Computed values

When n-type conduction in RbCu<sub>2</sub>TaTe<sub>4</sub> (rubidium copper tantalum telluride) [Ama2, #40] is calculated with HSE06+SOC, the largest ratio of power factor to scattering time at room temperature is 11 ×10¹⁰ W/(m K² s), the largest ratio of power factor to scattering time at 600 K is 18 ×10¹⁰ W/(m K² s) and the largest ratio of power factor to scattering time at 900 K is 21 ×10¹⁰ W/(m K² s).
We ran r²SCAN on LaNi<sub>2</sub>B (lanthanum nickel boride) [P6<sub>2</sub>22, #180] and found that its electronic density of states at the Fermi level N(E<sub>F</sub>) is 0.50 per eV per atom.
When Bi<sub>4</sub>Cu<sub>3</sub>V<sub>2</sub>O<sub>14</sub> (bismuth copper vanadium oxide) [P-1, #2] is calculated with HSE, the calculated lowest direct bandgap is 3.63 eV and the calculated SOC-corrected band gap is 3.54 eV.
When βII-lithium iron orthosilicate is calculated with r2SCAN+U, the average electron effective mass is 0.71 mₑ.
When Y<sub>2</sub>MnZrS<sub>6</sub> (yttrium manganese zirconium sulfide) [R3, #146] (uud spin arrangement) is calculated with HSE, the maximum local spin moment is 4.444 Bohr magnetons and the energy difference ΔE with respect to the FM-initialised solution is -4.168 meV per Mn atom.
We ran r²SCAN on ordered Sr<sub>0.8</sub>Ca<sub>0.2</sub>S [I4/mmm, #139] (remark: doubtful) and found that its average electron effective mass is 0.42 mₑ.
We ran r2SCAN+U+rVV10 on AlFeO<sub>2</sub>Cl<sub>2</sub> [Pmm2, #25] and found that its formation energy per atom is -2.03 eV/atom.
We ran r2SCAN0 on zinc-blende aluminum monophosphide [F-43m, #216] ((111) plane strained biaxially by -3%) and found that its calculated bandgap energy is 2.86 eV. As measured, unstrained AlP (F-43m) has a band gap of 2.5 eV.
We ran r²SCAN on Sc<sub>2</sub>RhSi (scandium rhodium silicide) [Amm2, #38] and found that its hyperbolic bandwidth is 0.00 eV and its mean imaginary part of the interband dielectric function from 800 to 2500 nm is 39.
We ran r²SCAN on ZrTaO4 [I41md] and found that its Bader partial charge averaged over Zr sites is 2.57 e, its Bader partial charge averaged over Ta sites is 2.77 e and its Bader partial charge averaged over O sites is -1.34 e.
When HgCs<sub>2</sub>Sb<sub>4</sub>S<sub>8</sub> [P-1, #2] is calculated with r2SCAN+rVV10, the Cs 5p orbital occupancy per atom is 6.0, the DOS-weighted average of E − E<sub>VBM</sub> over occupied Cs 5p states is -7.66 eV, the Hg 5d orbital occupancy per atom is 9.9, the DOS-weighted average of E − E<sub>VBM</sub> over occupied Hg 5d states is -6.18 eV, the Sb 5s orbital occupancy per atom is 1.8 and the DOS-weighted average of E − E<sub>VBM</sub> over occupied Sb 5s states is -8.25 eV.
We ran r2SCAN shifted to the HSE06 gap on PtInF<sub>7</sub> (platinum indium fluoride) [P2<sub>1</sub>/c, #14] and found that its static index of refraction (electronic only) is 1.70, its electronic dielectric constant is 2.89, its index of refraction at 589 nm is 1.73, its Δn(λ → ∞) is 0.008, its birefringence at 589 nm is 0.007 and its V-number is 34.